Simulation summary

PET-OMAD-S (machine-learned potential) gives Ti$_{2}$InC MAX phase (at p = 10 GPa) an atomic volume of 13.7 Å^3/atom.
LAK gives InBPSb in P3m1 an atomic volume of 22.8 Å^3/atom.
PBEsol gives LaAuGe in P6$_{3}$mc (at p = 2 GPa) an atomic volume of 22.5 Å^3/atom. Experimentally, LaAuGe (P63mc) at ambient pressure has a volume of 23.45 Å³/atom (diffraction).
PBEsol gives AgAl in Pm (-1.5% biaxial strain in the (001) plane) an atomic volume of 16.0 Å^3/atom. Experiment gives unstrained AgAl (R-3m) a volume of 17.18 Å³/atom (diffraction).
vdW-DF-cx predicts that indium phosphide has an atomic volume of 26.1 Å^3/atom. As measured, it has a volume of 25.41 Å³/atom (diffraction).
PBEsol predicts that L12 HfRh$_{3}$ has an atomic volume of 14.8 Å^3/atom. Experimentally, it has a volume of 14.96 Å³/atom (diffraction).
r2SCAN+rVV10 gives TlSbP$_{2}$Se$_{6}$ in P2$_{1}$ an atomic volume of 27.0 Å^3/atom.
r2SCAN+U predicts that Ag$_{2}$MoO$_{3}$(SeO$_{3}$) in P6$_{3}$ has an atomic volume of 14.5 Å^3/atom.
GFN1-xTB (tight binding) gives ordered Sn$_{0.5}$Ge$_{0.25}$Si$_{0.25}$ in P-4m2 (ε$_{biax}$ = +2.4% in the (001) plane) an atomic volume of 28.4 Å^3/atom.
r2SCAN gives LiEuF$_{3}$ in Pm-3m an atomic volume of 11.1 Å^3/atom.
LAK gives ordered Sr$_{0.5}$Ca$_{2.5}$P$_{2}$ in P-3m1 an atomic volume of 27.8 Å^3/atom.
r2SCAN+rVV10 predicts that AlHSe in Pbca has an atomic volume of 19.2 Å^3/atom.
r2SCAN+rVV10 predicts that Li$_{3}$MgMn$_{2}$N$_{3}$ in Imm2 has an atomic volume of 10.2 Å^3/atom.
LDA predicts that WRu$_{2}$Al in Fm-3m has an atomic volume of 13.7 Å^3/atom.
r2SCAN0 predicts that elpasolite Cs$_{2}$NaErF$_{6}$ has an atomic volume of 17.9 Å^3/atom.
r2SCAN predicts that Ba2BC2N2(CN) in R3m has an atomic volume of 18.6 Å^3/atom.